Computed values

Compound, Symmetry, System, Functional, Remark, Result, observed
1T'-TaTe2, C2/m, "Ti replacing Ta (site 1 of 2), 1 in 9", r2SCAN+D3(BJ), -, lattice constant a 14.79 Å; lattice constant b 3.667 Å; lattice constant c 9.423 Å; mean distance from the doped site to its 6 nearest neighbours 2.808 Å; change in volume per atom 0.223 %, -
beta-TeO2, -, -1.5% biaxial strain in the (001) plane, r2SCAN+D3(BJ), -, volume 15.0 Å³ per atom, unstrained TeO2 (Pbca): volume 15.36 Å³/atom (diffraction)
Pd3Cd2In, Cmmm, -, r2SCAN, -, resistivity times mean free path along worst axis 10.2 ×10⁻¹⁶ Ω m², -
Zn2SnO4, P4122, "Sn on Zn's site, site 4a at 0 0.22 0", HSE06, further charges may be stable, transition level above valence band (+2/+1) 3.21 eV; transition level below conduction band (+2/+1) 0.11 eV; transition level above valence band (+1/0) 3.29 eV; transition level below conduction band (+1/0) 0.03 eV, -
Cu2CoO4, Fd-3m, -, r2SCAN+U, -, permittivity at 633 nm (ε1) 8.6; permittivity at 633 nm (ε2) 16, -
(1 0 1)-oriented Ti5Rh4Pt surface, P4/mmm, 11.4 Å film, r2SCAN+SOC, -, calculated band gap 0.00 eV, -
Ni4Pt5, I4/mmm, -, r2SCAN, -, "sizes of spin moments (with spin-orbit coupling, Ni) 0.97 μB; sizes of spin moments (with spin-orbit coupling, Pt) 0.36 μB; net spin moment (with spin-orbit coupling) 5.38 μB per formula unit", -
Ba3PdNb2O9, P-3m1, -, r2SCAN, -, net moment 0.00 μB per atom, -
MgZnSb2O7, C2, -, r2SCAN, -, highest zone-centre vibration of the computed cell 934.0 cm⁻¹; energy of mixing from Mg2Sb2O7 and Zn2Sb2O7 in the C2/m structure 2.456 meV/atom, -
MnSiO3, Pbcn, at 600 K, r2SCAN+U, -, lattice thermal conductivity 1.7 W/(m K); isotopically pure lattice thermal conductivity 1.7 W/(m K); lattice thermal conductivity in 100 nm grains 1.6 W/(m K); lattice thermal diffusivity 0.53 mm²/s; isochoric heat capacity 3.13 MJ/(m³ K); heat capacity weighted anharmonic linewidth percent of frequency 7.9, -
Rh6Sn5B2, P-62m, -, r2SCAN, -, density 9.69 g/cm³; energy above competing phases -13 meV/atom; cohesive energy 5.15 eV/atom; states at Fermi level 0.25 per eV per atom, -
KTl2TiCl6, P-1, -, r2SCAN+U+rVV10, -, electron mass (at 13° from a) 3.1 m_e; electron mass (at 18° from the normal to the ac plane) 5.5 m_e; electron mass (at 4° from the normal to the ab plane) 11 m_e, -
Zn3Al2S6, R3, -, Boltzmann equation in r2SCAN, -, "share of the lattice thermal conductivity that is tunnelling between modes at 300 K by the Boltzmann equation in r2SCAN 1.11 %; ratio of the best direction's lattice thermal conductivity to the worst's at 300 K by the Boltzmann equation in r2SCAN 1.07; lattice thermal conductivity in its worst direction at 300 K by the Boltzmann equation in r2SCAN 10.64 W/(m K); mean width of the phonons, as a share of their frequency, at 300 K by the Boltzmann equation in r2SCAN 1.21 %; mean lattice thermal conductivity at 300 K by the Boltzmann equation in r2SCAN 11.17 W/(m K); mean lattice thermal conductivity in r2SCAN at 300 K in grains of 20 nm 2.05 W/(m K)", -
Fr2NaMoBr6, Fm-3m, -, r2SCAN+U+rVV10, -, mean field temperature 4.6 K; Curie Weiss temperature -14 K; magnon bandwidth 1.6 meV; fastest magnon speed 1.3 km/s, -
Mg8Pt2Ag, C2/m, -, r2SCAN, -, states at Fermi level with spin-orbit coupling 0.33 per eV per atom, -
LiCaBi, Pnma, -, r2SCAN+rVV10, -, mean Bader charge (Li) 0.85 e; mean Bader charge (Ca) 1.38 e; mean Bader charge (Bi) -2.24 e, -
Ca8Pd5AuZn2, Fmm2, Fmm2 order with 33% unlike pairs, HSE06, -, calculated band gap 0.00 eV, -
Ba3WO6, R-3, at 300 K, r2SCAN, -, frequency below which heat is carried (50%) 35 cm-1; frequency below which heat is carried (90%) 103 cm-1, -
CuGaSeS, I2_12_12_1, small electron polaron, r2SCAN, no self-trapped carrier was found, trapping energy 0.00 eV, -
B2 NiAl, Pm-3m, "Si substituting for Ni, 1 in 16", OFR2, -, density of states within about 0.4 eV of the Fermi level 0.374 states/eV per atom, -
K2NaPuCl6, P2_1/c, -, HSE06, -, calculated least direct gap 3.76 eV, -
BaHf(BO3)2, R-3c, O monovacancy, DD-RSH-CAM, further charges may be stable, transition level above valence band (+2/0) 5.25 eV; transition level below conduction band (+2/0) 3.43 eV; transition level above valence band (0/-1) 7.00 eV; transition level below conduction band (0/-1) 1.68 eV; transition level above valence band (-1/-2) 7.50 eV; transition level below conduction band (-1/-2) 1.18 eV, -
MgAl2GeN4, I-42m, -, r2SCAN, -, elastic constant (C11) 280 GPa; elastic constant (C12) 134 GPa; elastic constant (C13) 155 GPa; elastic constant (C33) 253 GPa; elastic constant (C44) 169 GPa; elastic constant (C66) 153 GPa, -
Zr2AuGe2, P4/mbm, -, r2SCAN, -, bulk modulus 137 GPa, -